[vdW-DF-cx] CuBiOSe [P4/nmm, #129]: G_iso = 35.3 GPa, isotropic modulus of elasticity E = 93.2 GPa, ν_iso = 0.321, elastic constant C11 = 151 GPa, elastic constant C12 = 70.9 GPa, elastic constant C13 = 65.1 GPa [lab value: Young's modulus = 76.5 GPa (tetragonal, ZrSiCuAs type), Poisson's ratio = 0.25 (298 K)]
[HSEsol] chalcopyrite CuAlS2 [I-42d]: G_iso = 37.2 GPa, isotropic modulus of elasticity E = 98.0 GPa, ν_iso = 0.317, elastic constant C11 = 119 GPa, elastic constant C12 = 71.4 GPa, elastic constant C13 = 75.2 GPa
[DFT (r2SCAN)] Mg10Si3O18H4 [Pnn2, #34]: G_iso = 101 GPa, isotropic modulus of elasticity E = 250 GPa, elastic constant C11 = 289 GPa, elastic constant C12 = 70.6 GPa, elastic constant C13 = 97.0 GPa, elastic constant C33 = 296 GPa [lab value: Mg10Si3O18H4 (superhydrous B, Pnnm): shear modulus = 96.99 GPa (Hill average of single-crystal elastic constants)]
[BEEF-vdW] YAB (YAl3B4O12): G_iso = 84.1 GPa, isotropic modulus of elasticity E = 219 GPa, ν_iso = 0.302, elastic constant C11 = 375 GPa, elastic constant C12 = 194 GPa, elastic constant C13 = 85.0 GPa [lab value: C11 = 404.7 GPa (295 K, ultrasonic pulse-echo), C12 = 211.4 GPa (295 K, ultrasonic pulse-echo), C13 = 97.5 GPa (295 K, ultrasonic pulse-echo)]
[optB86b-vdW] NiSO4·H2O [C2/c]: G_iso = 32.9 GPa, isotropic modulus of elasticity E = 85.6 GPa, ν_iso = 0.299, elastic constant C11 = 173 GPa, elastic constant C12 = 71.7 GPa, elastic constant C13 = 43.3 GPa